## Tl2MoSe4 (Pnma)
a Pourbaix diagram (r2SCAN+rVV10, with tabulated energies of ions and oxides) results
largest share of its atoms other than O and H that dissolve or leave as gas at pH 1 from −0.7 to 0.7 V: 100 %
volume of the solids with oxygen that it turns into where it is least stable at pH 1 from −0.7 to 0.7 V, over its own: 0.0
largest driving force to decompose in water at pH 1 from −0.7 to 0.7 V: 0.67 eV per atom